Pd2La2Se [R-3m, no. 166]
functional: r2SCAN+rVV10
interband ε2 at 3 eV: 14
interband ε2 at 5 eV: 7.5

β-gallium oxide [C2/m, no. 12], +2.4% biaxial strain parallel to (100), zero out-of-plane strain
functional: B3PW91
calculated energy band gap: 4.0 eV
lab value: unstrained Ga2O3 (C2/m): band gap = 4.8 eV

La6AgIn5 [Cmmm]
functional: r2SCAN meta-GGA
remark: elastically unstable
single-crystal elastic constant C11: 86.2 GPa
single-crystal elastic constant C12: 19.4 GPa
single-crystal elastic constant C13: 47.0 GPa
single-crystal elastic constant C22: 88.3 GPa
single-crystal elastic constant C23: 38.2 GPa
single-crystal elastic constant C33: 59.0 GPa

NiMn(BO3)2 [R-3], (01-12) surface
functional: r2SCAN+U
surface energy γ: 1.1 J m⁻²

Sc2NdNa3Te6 [C2/m, no. 12], nitrogen-on-tellurium substitution (N_Te), crystallographic position 8j, x/a = 0.25, y/b = 0.18, z/c = 0.27
functional: HSE06 hybrid DFT
remark: 4f levels left out
(-/0) level relative to the valence band maximum: 0.02 eV
(-/0) level's depth below the conduction band minimum: 1.49 eV

Co2NaRbCl6 [C2/c, no. 15]
functional: r2SCAN+U+rVV10
Na quadrupolar coupling constant CQ (absolute value): 3.16 MHz
highest NQR transition frequency for Na: 1.64 MHz
EFG Vzz (Co): 5.75 ×10²¹ V/m²
asymmetry parameter of the electric field gradient at Co: 0.20
Co quadrupolar coupling constant CQ (absolute value): 58.4 MHz
highest NQR transition frequency for Co: 12.5 MHz

Rh2ZrGa [I4/mmm]
functional: r2SCAN meta-GGA
incompressibility: 197 GPa

CdMg2Se3 [Cmc21, no. 36]
functional: r2SCAN+rVV10
mass density: 4.11 g/cm³
energy above the convex hull of competing phases: 14 meV per atom
cohesive energy (E_coh): 3.39 eV/atom

MgB7 (magnesium heptaboride) [Imma, no. 74]
functional: HSE06 hybrid DFT
calculated widest gap in the density of states around EF: 2.155 eV
calculated highest occupied to lowest unoccupied eigenvalue gap: 2.155 eV
lab value: band gap = 1.9 eV (single crystal, UV-vis spectroscopy)

trirutile Bi2MgO6 (100) covered by cubic LaPb3 (100)
functional: r2SCAN+rVV10
d_min (film–substrate): 2.19 Å
interface dipole potential: -3.38 eV

Cd5GeBr12 [C2/m, no. 12]
functional: r2SCAN+rVV10
energy above the convex hull: 5 meV per atom
cohesive energy (E_coh): 2.55 eV/atom
mass density: 5.10 g/cm³

Ag3Sn2Ge3P6 [I-43m], (211) surface, ending in Ge2P2 over 2 Ag, from the bulk band edges
functional: HSE06 hybrid DFT
CBM depth below vacuum: 4.4 eV